Computed values

rubidium copper vanadium sulfide (RbCu2VS4) (space group Ama2, #40) / r2SCAN / calculated energy gap: 1.28 eV; vs experiment: band gap = 1.45 eV (optical measurement)
B1 yttrium nitride, positive charge carriers (holes) / HSE06+SOC / Seebeck coefficient S at T = 900 K and doping concentration 1e+18 cm⁻³: 637 μV K⁻¹ / Seebeck coefficient S at T = 900 K and doping concentration 1e+19 cm⁻³: 480 μV K⁻¹ / Seebeck coefficient S at T = 900 K and doping concentration 1e+20 cm⁻³: 288 μV K⁻¹ / Seebeck coefficient S at T = 900 K and doping concentration 1e+21 cm⁻³: 135 μV K⁻¹